First-principles data

1. ordered GaSb0.5P0.5 (P-4m2): PET-OMAD-S (machine-learned potential) average linear thermal expansion coefficient at 300 K 5.811 ppm/K, Grüneisen parameter at 300 K 0.670, constant-pressure heat capacity (Cp) at 300 K 46.20 J/(mol K), entropy at 298.15 K 65.76 J/(mol K)
2. ZnCu2Pt2 (I4/mmm): a learned potential, harmonic, at constant volume, on a structure that the potential relaxed and DFT didn't harmonic heat capacity at 298 K by a learned potential 118.5 J/(mol K)
3. KInTe2 (I4/mcm): PBEsol entropy at 298.15 K 190.24 J/(mol K)
4. LiNaSO4 (I-4): PBEsol, harmonic, at constant volume isochoric heat capacity at T = 298 K from harmonic lattice dynamics (DFT-PBEsol) 118.3 J/(mol K)
5. ordered K0.5Li0.5MgH3 (P-31m): PBEsol, quasi-harmonic to first order, at constant pressure molar heat capacity C_p at 300 K using the PBEsol functional 67.0 J/(mol K)
6. Sn2K2O3 (R32), element: K: r2SCAN, harmonic, at constant volume C_V(298 K) from r2SCAN harmonic phonons 154.7 J/(mol K)
7. Na3YCu2Se4 (P21/m): a learned potential, harmonic, on a structure that the potential relaxed and DFT didn't upper-to-lower edge frequency ratio of the lowest phonon band gap (machine-learning potential, 1 if no gap) 1, ZPE (MLIP) 25.5 meV atom⁻¹, S_vib (298 K, MLIP) 383 J/(mol K)
8. L12 InAg3, at 5 GPa: PET-OMAD-S (machine-learned potential) lowest optical-branch frequency at the BZ center (negative for an imaginary mode) 107.7 cm^-1, average linear thermal expansion coefficient at 300 K 18.20 ppm/K, Grüneisen parameter at 300 K 2.862, constant-pressure heat capacity (Cp) at 300 K 101.72 J/(mol K), entropy at 298.15 K 170.24 J/(mol K); vs experiment: InAg3 (alloy, P63/mmc) at ambient pressure: linear thermal expansion coefficient = 18.63 10⁻⁶/K (343 to 523 K, thermomechanical analysis)
9. MnNaO4 (I41/a), element: Na: PBEsol, harmonic top-to-bottom frequency ratio of the lowest-lying gap in the PBEsol phonon spectrum (1 when there is no gap) 1.89, ZPE (PBEsol) 69.2 meV atom⁻¹, phonon entropy at 298 K calculated with the PBEsol functional 153.0 J/(mol K), isochoric heat capacity at T = 298 K from harmonic lattice dynamics (DFT-PBEsol) 111.6 J/(mol K), Na-projected mean phonon frequency from PBEsol 120 cm^-1, DFT-PBEsol per-axis ⟨u²⟩^(1/2) of Na at T = 298 K 0.185 Å
10. ZrAsTe (P4/nmm): PET-MAD, harmonic (on a structure that the potential relaxed and DFT didn't) upper-to-lower edge frequency ratio of the lowest phonon band gap (machine-learning potential, 1 if no gap) 1, ZPE (MLIP) 25.6 meV atom⁻¹, S_vib (298 K, MLIP) 113.1 J/(mol K), harmonic heat capacity at 298 K by a learned potential 71.7 J/(mol K)
11. BeLiSb (P4/nmm): PET-OMAD-S (machine-learned potential) lowest optical-branch frequency at the BZ center (negative for an imaginary mode) 38.63 cm^-1, average linear thermal expansion coefficient at 300 K 26.78 ppm/K, in-plane (⊥ c) coefficient of linear thermal expansion at 300 K 20.70 ppm/K, CTE ∥ c at 300 K 38.94 ppm/K, Grüneisen parameter at 300 K 1.589, constant-pressure heat capacity (Cp) at 300 K 68.07 J/(mol K)
12. Nd(OH)3·2H2O (Pnma): a learned potential, harmonic, on a structure that the potential relaxed and DFT didn't upper-to-lower edge frequency ratio of the lowest phonon band gap (machine-learning potential, 1 if no gap) 1.05, ZPE (MLIP) 195.9 meV atom⁻¹, S_vib (298 K, MLIP) 164 J/(mol K)
13. AlB2-type TiB2 (P6/mmm): PBE average linear thermal expansion coefficient at 300 K 4.970 ppm/K, Grüneisen parameter at 300 K 1.303, constant-pressure heat capacity (Cp) at 300 K 44.55 J/(mol K), entropy at 298.15 K 27.927 J/(mol K); vs experiment: linear thermal expansion coefficient = 8.28 10⁻⁶/K, heat capacity = 43.8 J/(mol K) (hexagonal, ceramic, 300 K), standard entropy = 28.49 J/(mol K) (AlB2 type, 298 K)
14. HfBH (R-3m): PET-MAD, harmonic (on a structure that the potential relaxed and DFT didn't) upper-to-lower edge frequency ratio of the lowest phonon band gap (machine-learning potential, 1 if no gap) 2.16, ZPE (MLIP) 119.6 meV atom⁻¹, S_vib (298 K, MLIP) 42.3 J/(mol K), harmonic heat capacity at 298 K by a learned potential 39.9 J/(mol K)
15. ZnO (F-43m): PET-OMAD-S (machine-learned potential) average linear thermal expansion coefficient at 300 K 3.524 ppm/K, Grüneisen parameter at 300 K 0.533, constant-pressure heat capacity (Cp) at 300 K 40.44 J/(mol K), entropy at 298.15 K 45.60 J/(mol K); vs experiment: ZnO (P63mc): linear thermal expansion coefficient = 3 10⁻⁶/K (ceramic, 298 K, 0.5% porosity), Grüneisen parameter = 0.81; ZnO (wurtzite, P63mc): heat capacity = 40.2 J/(mol K) (298 K); ZnO (zincite, P63mc): standard entropy = 43.9 J/(mol K) (298 K)
16. YZr3B8 (P6/mmm): PET-OMAD-S (machine-learned potential) average linear thermal expansion coefficient at 300 K 5.554 ppm/K, Grüneisen parameter at 300 K 1.318, constant-pressure heat capacity (Cp) at 300 K 202.7 J/(mol K), entropy at 298.15 K 157.1 J/(mol K)
17. PdCs2C2 (P-3m1): PBEsol lowest optical-branch frequency at the BZ center (negative for an imaginary mode) 26.11 cm^-1, in-plane (⊥ c) coefficient of linear thermal expansion at 300 K 36.02 ppm/K, CTE ∥ c at 300 K -8.938 ppm/K, constant-pressure heat capacity (Cp) at 300 K 108.30 J/(mol K), entropy at 298.15 K 201.75 J/(mol K)
18. Ir2ScGdH4 (Amm2), element: H: a learned potential, harmonic, at constant volume, on a structure that the potential relaxed and DFT didn't harmonic heat capacity at 298 K by a learned potential 112.0 J/(mol K)
19. IrZr3Te3 (P63/m): PBEsol, quasi-harmonic to first order, at constant pressure, with the electrons' part, if any molar heat capacity C_p at 300 K using the PBEsol functional 173.6 J/(mol K)
20. Yb2La2Sb3 (I213): a learned potential, quasi-harmonic to first order, at constant pressure, on a structure that the potential relaxed and DFT didn't heat capacity at constant pressure at 300 K by a learned potential 175.0 J/(mol K)
21. SrCoGe2O6 (R3): PET-OMat, harmonic, at constant volume, on a structure that the potential relaxed and DFT didn't harmonic heat capacity at 298 K by a learned potential 193 J/(mol K)
22. BN (F-43m): LDA average linear thermal expansion coefficient at 300 K 1.523 ppm/K, Grüneisen parameter at 300 K 0.813, constant-pressure heat capacity (Cp) at 300 K 15.736 J/(mol K), entropy at 298.15 K 6.360 J/(mol K); vs experiment: linear thermal expansion coefficient = 4.8 10⁻⁶/K (cubic, below 500 C), heat capacity = 16 J/(mol K) (zincblende); BN (phase not stated): standard entropy = 15 J/(mol K) (298 K)
23. rhombohedral Al4C3 (R-3m), at 5 GPa: PET-OMAD-S (machine-learned potential) entropy at 298.15 K 87.92 J/(mol K); vs experiment: Al4C3 (R-3m) at ambient pressure: standard entropy = 89 J/(mol K) (298 K)
24. Os (P63/mmc): PBEsol lowest optical-branch frequency at the BZ center (negative for an imaginary mode) 168.7 cm^-1, average linear thermal expansion coefficient at 300 K 4.717 ppm/K, in-plane (⊥ c) coefficient of linear thermal expansion at 300 K 4.301 ppm/K, CTE ∥ c at 300 K 5.548 ppm/K, Grüneisen parameter at 300 K 2.192, constant-pressure heat capacity (Cp) at 300 K 24.21 J/(mol K); vs experiment: linear thermal expansion coefficient = 4.6 10⁻⁶/K (293 to 313 K), linear thermal expansion coefficient = 4.9 10⁻⁶/K (hcp, in the basal plane), linear thermal expansion coefficient = 5.84 10⁻⁶/K (along c, 300 K), Grüneisen parameter = 2 (close-packed), heat capacity = 24.8 J/(mol K) (293 to 371 K)